DFT results

crystal; symmetry; case; method; result; observed
monoclinic WO2; P21/c; -; rVV10; "cell parameter a 5.642 Å; unit-cell edge length b 4.963 Å; c-axis lattice parameter 5.742 Å; interaxial angle β 120.39 degrees"; a = 5.557, b = 4.899 Å (single crystal, 104 K, synchrotron single-crystal X-ray diffraction, on the paper's own axes)
cubic MgSrBaTeO6; #216; electron carriers; r2SCAN with spin–orbit coupling; "(PF/τ)_max (300 K) 2.5 ×10¹⁰ W/(m K² s); (PF/τ)_max (600 K) 7.0 ×10¹⁰ W/(m K² s); (PF/τ)_max (900 K) 13 ×10¹⁰ W/(m K² s)"; -
triclinic GaPO3Se; #1; -; DFT-r2SCAN; "main component Vzz of the EFG tensor at Se -43.4 ×10²¹ V/m²; ηQ(Se) 0.72"; -
In2(TeO3)3; Pnma; -; DFT-r2SCAN; "energy above the convex hull 0.0 meV atom⁻¹; atomization energy per atom 4.04 eV per atom; volumetric mass density 6.13 g/cm^3; formation energy per atom including spin-orbit coupling -1.372 eV per atom"; -
tetragonal InGeSbO6; #102; -; r2SCAN with spin–orbit coupling; "valence-band spin-splitting energy 0.00 meV; conduction band spin-splitting energy 0.00 meV"; -
SiS2; -; two-dimensional structure, two layers, parallel, S over a deeper S; PET-OMat-S+D3(BJ) (machine-learned potential); interlayer binding energy of the bilayer 0.312 J/m2; -
orthorhombic GaCu2LaCa2O7; #46; -; DFT-r2SCAN; "effective electron mass in the c direction 0.71 m_e; electron m* (∥ b) 0.72 m_e; a-axis electron effective mass 11 m_e"; -
orthorhombic HfWNb2O8; #65; -; DFT-PBEsol; formation enthalpy -2.59 eV per atom; -
triclinic BiPb2Ba3O9; #2; -; DFT-r2SCAN; "current spin polarisation (positive for majority spin) 0.00 %; ħω_p (minimum over directions) 2.64 eV; largest principal value of the plasma frequency tensor 3.01 eV; ρλ product 54.3 10⁻¹⁶ Ω m²; ρλ along the best axis 49.3 10⁻¹⁶ Ω m²; highest ρλ among the transport axes 62.1 10⁻¹⁶ Ω m²"; -
rhombohedral BiNaF6; #148; -; DFT-HSE06; "optical dielectric constant 2.02; index of refraction (n) 1.42; linear birefringence 0.009; reflectance R (hν < Eg) 0.030; high-frequency polarizability α∞ 7.59 Å³ per formula unit"; -
Ni3Sn4(20-1) on Ac(111); -; -; r2SCAN+rVV10; "W_sep 2.48 J/m2; shortest interfacial contact distance 2.87 Å; work function difference (Ni3Sn4 minus Ac) 1.30 eV"; -
Zr5Mn7; P-1; -; DFT-r2SCAN; "mean Bader atomic volume of zirconium 17.3 Å3; mean Bader atomic volume of manganese 17.8 Å3"; -